Simulation summary

Y2ScAu3O6 (C2/m) by r²SCAN+D3(BJ) (remark: doubtful: it includes the strain energy of another functional's geometry) => energy of formation -2.45 eV/atom
kiddcreekite (Cu6SnWS8), S_i by hybrid DFT (HSE06) (remark: further charges may be stable) => transition level above valence band (0/-1) 1.46 eV, transition level below conduction band (0/-1) 0.14 eV
Y2CuAg3 (P4mm) by DFT (r2SCAN) => unscreened plasma energy of free electrons 4.26 eV, least unscreened plasma energy over polarisations 3.64 eV, lowest plasmon 10.50 eV, sunlight absorbed by an opaque piece 48 %, daylight through a 10 nm film 26 %, width of hyperbolic range 0.00 eV
Co2AlGe (P4/mmm), at the lattice parameters of Co2AlSi by hybrid DFT (HSE06) => lowest optical phonon at the zone centre (negative if imaginary) 195.1 cm⁻¹
Tl3Cu3Ta2S8 (P1), Zn substituting for Cu (site 2 of 2), 1 in 6 by DFT (r2SCAN) => lattice constant a 5.609 Å, lattice constant b 7.334 Å, lattice constant c 10.24 Å, mean distance from the doped site to its 4 nearest neighbours 2.352 Å, change in volume per atom 0.112 %
SrCuTeF (P4/nmm), I_Te by r²SCAN with HSE06 band edges => transition level above valence band (+1/-1) 1.85 eV, transition level below conduction band (+1/-1) 0.69 eV
P41212 SiO2(100) on P21/m HfS3(001) by r²SCAN+rVV10 => shortest distance across 2.31 Å
Ni2CuSn4 (R-3m) by PET-OMat-S (machine-learned potential) (remark: without LO-TO splitting) => top optical phonon 219 cm-1
InOF (Pmmn) by r²SCAN+rVV10 => electron mass within layers 0.28 m_e, electron density of states mass 0.29 m_e, effective density of conduction states at 300 K 4e+18 per cm³, distance to the next conduction band 3.89 eV, hole mass 1.7 m_e, hole mass within layers 1.2 m_e
TiGeTe4 (Cmc2_1) by r²SCAN+SOC (remark: The undoped crystal's own electrons and holes change the coefficient by 10 μV/K or more up to 10¹⁸ per cm³ at 300 K, up to 10¹⁹ at 600 K and up to 10²⁰ at 900 K, and the second set's often at heavier doping and lower temperature too. Those values hang on the gap, and on giving electrons and holes the same relaxation time. r2SCAN usually makes a gap too narrow) => undoped conductivity over relaxation time (a, 300 K) 0.020 ×10¹⁸ per Ω m s, undoped conductivity over relaxation time (a, 600 K) 0.67 ×10¹⁸ per Ω m s, undoped conductivity over relaxation time (a, 900 K) 2.9 ×10¹⁸ per Ω m s, undoped conductivity over relaxation time (b, 300 K) 0.0075 ×10¹⁸ per Ω m s, undoped conductivity over relaxation time (b, 600 K) 0.23 ×10¹⁸ per Ω m s, undoped conductivity over relaxation time (b, 900 K) 0.88 ×10¹⁸ per Ω m s
Na2Te (sodium telluride) (Fm-3m) by r²SCAN+rVV10 => lattice constant a 7.239 Å; vs observed: a = 7.33 Å (CaF2 type)
Ti3Cu4 (I4/mmm), -2% equibiaxial strain in (001) by PET-OMat-S (machine-learned potential) (remark: without LO-TO splitting) => top optical phonon 321 cm-1
MgScZr2 (110) (Pmm2), 7.7 Å thin film by DFT (r2SCAN) => surface energy 1.42 J/m2
BaRuIrO6 (P312), at 600 K by DFT (r2SCAN) => cubic forces at classical thermal displacements percent of harmonic 23, four phonon percent of heat carrying phonons scattering 15, tunnelling percent of conductivity 12
antifluorite Na2O (111)/rhombohedral MgCN2 (01-12) interface by r²SCAN+rVV10 with HSE06 band edges => valence offset (film less substrate) 0.346 eV, conduction offset (film less substrate) -1.09 eV
amorphous silicon calcium boron oxynitride (Ca/(Si+Ca+B) = 0.26, B/(Si+Ca+B) = 0.12, N/(N+O) = 0.41) by r²SCAN+rVV10 (remark: a learned potential made the glass) => electronic dielectric constant 3.12, static dielectric constant 8.96
La4Re6O19 (I23) by DFT (r2SCAN) => calculated band gap 0.00 eV; vs observed: band gap 0 eV (KSbO3-type cubic, metallic, no gap)
Sb3Ga2PAs4 (Imm2) by DFT-PBEsol => lowest optical phonon at the zone centre (negative if imaginary) -35.55 cm⁻¹
InGeSe3 (P-31m) by r²SCAN+rVV10 => bulk modulus 32 GPa
hexagonal Pd2Ge by MS2 => volume 14.8 Å³/atom
MnUTe3 (Cmcm) by r²SCAN+rVV10 => mean Bader charge (Mn) 0.99 e, mean Bader charge (U) 1.70 e, mean Bader charge (Te) -0.90 e
Ba4Sn3O10 (I4/mmm) by DFT (r2SCAN) => electronic permittivity 4.19, ionic permittivity 13.2, refractive index 2.05, birefringence 0.008, reflectance below the gap 0.118, electronic polarisability 31.5 Å³ per formula unit
Ba6AsPo2I3 (C2/m) by r²SCAN+rVV10 => electrons per atom (filled shells, Ba 5p) 6.0, band centre from the Fermi level (filled shells, Ba 5p) -15.00 eV, electrons per atom (filled shells, As 4s) 1.8, band centre from the Fermi level (filled shells, As 4s) -10.22 eV, electrons per atom (filled shells, As 4p) 5.0, band centre from the Fermi level (filled shells, As 4p) -2.28 eV
amorphous Ti67W24Si9 oxide by r²SCAN+rVV10 (remark: a learned potential made the glass) => density 4.40 g/cm³